Simulation summary

HSE06+SOC gives free carriers (electrons) in cubic CaAuBi a Seebeck coefficient at 300 K (doping 1e+18 per cm³) of -41 μV/K, a Seebeck coefficient at 300 K (doping 1e+19 per cm³) of -41 μV/K, a Seebeck coefficient at 300 K (doping 1e+20 per cm³) of -38 μV/K and a Seebeck coefficient at 300 K (doping 1e+21 per cm³) of -17 μV/K.

DFT-r2SCAN gives Ti3Ag2In3 (#71) (remark: metallic, and in good metals electrons carry most of the heat) a bulk over shear modulus of 2.16, a longitudinal sound speed of 4.53 km/s, a transverse sound speed of 2.43 km/s, a mean sound speed of 2.71 km/s, a Debye temperature of 304 K and a minimum lattice thermal conductivity of 0.74 W/(m K).

r2SCAN+rVV10 predicts that orthorhombic AlInN2(110) [wurtzite (10-10)]/rhombohedral RbLuS2(0001) has a work of separation of 0.367 J/m², a shortest distance across of 3.00 Å and an interface dipole of 2.17 eV.

PET-OMAD-S (machine-learned potential) predicts that CuAg (P-6m2) has a bulk modulus of 131 GPa.

DFT-PBEsol predicts that TiZr2Zn3 (#123) has a lowest optical phonon at the zone centre (negative if imaginary) of 105.6 cm⁻¹.

DFT-r2SCAN predicts that K2MnSe2 (#72) has a shear modulus of 11 GPa and a Young's modulus of 28 GPa.

DFT-r2SCAN predicts that Ti3C (#71) has a formation energy of -0.5 eV/atom.

r2SCAN+rVV10 predicts that La2SnAs (#63) has a colour CIELAB (L*) of 69, a colour CIELAB (a*) of 0.00, a colour CIELAB (b*) of 1 and a colour CIELAB (C*) of 1.

DFT-r2SCAN gives Ba3CaCu (#221) a unscreened plasma energy of free electrons of 2.36 eV, a lowest plasmon of 6.91 eV, a plasmonic quality −ε1/ε2 at 633 nm of 1.3, a sunlight absorbed by an opaque piece of 36 %, a daylight through a 10 nm film of 62 % and a mean interband ε2 from 800 to 2500 nm of 31.

DFT-r2SCAN predicts that LaTiSbO6 (#149) has a rms displacement along one axis at 298 K (La) of 0.087 Å, a rms displacement along one axis at 298 K (Ti) of 0.076 Å, a rms displacement along one axis at 298 K (Sb) of 0.067 Å and a rms displacement along one axis at 298 K (O) of 0.089 Å.

DFT-r2SCAN gives BaAu12Al6 (#166) a nearest neighbours (Au–Al) of 2.61 Å and a nearest neighbours (Ba–Au) of 3.30 Å.

DFT-r2SCAN predicts that YBi2RuO8 (#65) has a log moment slope with log volume of 1.18 and a hydrostatic bulk modulus of 141 GPa.

r2SCAN+U predicts that Li2V3SbO8 (#166) has a sizes of spin moments (with spin-orbit coupling, V) of 1.52 μB.

DFT-r2SCAN predicts that Sr2CaCu (#63) has an energy above hull of 71 meV/atom, a cohesive energy of 2.37 eV/atom and a density of 3.02 g/cm³.

DFT-HSE06 gives tetragonal calcium titanate perovskite (remark: doubtful) a mean electron effective mass of 0.78 m_e.

r2SCAN+rVV10 gives tetragonal Ni3P(110)/tetragonal HfH2(101) a work of separation of 2.92 J/m², a shortest distance across of 1.69 Å and a contact potential of 1.07 eV.

EAM (force field) predicts that beta-tungsten (+2.4% biaxial strain in the (110) plane) has a volume of 16 Å³/atom. When unstrained W (Pm-3n) is measured, the volume is 16.42 Å³/atom (diffraction).

DFT-r2SCAN predicts that HfNi5 (#216) has an absorption of a small sphere in water (400 to 700 nm) of 17 μm²/μm³ and an absorption of a small sphere in water (700 to 1350 nm) of 3.4 μm²/μm³.

rVV10 predicts that C28H24N2O4S4 (#2) (at 2 GPa) (remark: doubtful: the cell isn't fully relaxed) has a volume of 9 Å³/atom. Measurements on C28H24N2O4S4 (P-1) at ambient pressure find a volume of 10.78 Å³/atom (296 K, diffraction).

DFT-r2SCAN gives LaCo5P3 (130) (#63) (outermost layer P (out of Co2P), subsurface a half-occupied layer of La, 2 Co, 2 Co (out of Co2P) and 2 P) a surface energy of 1.7 J/m2.

DFT-r2SCAN gives B2NP (P3m1) (+3% biaxial strain in the (10-10) plane, other dimensions held) a lowest optical phonon at the zone centre (negative if imaginary) of 294.0 cm⁻¹.

r2SCAN+rVV10 gives SnAs2 (#55) a density of 5.49 g/cm³, an energy above competing phases of 18 meV/atom and a cohesive energy of 3.25 eV/atom.

DFT-r2SCAN predicts that YSc2Se4 (#10) has an interband ε2 (3 eV) of 6.3 and an interband ε2 (5 eV) of 9.0.

r2SCAN with HSE06 band edges gives O vacancy in Ca2ZnO3 (Cmc21) (site 4a at 0 0.37 0.05) (remark: further charges may be stable) an emission width at 300 K (hole capture at charge +1) of 0.65 eV.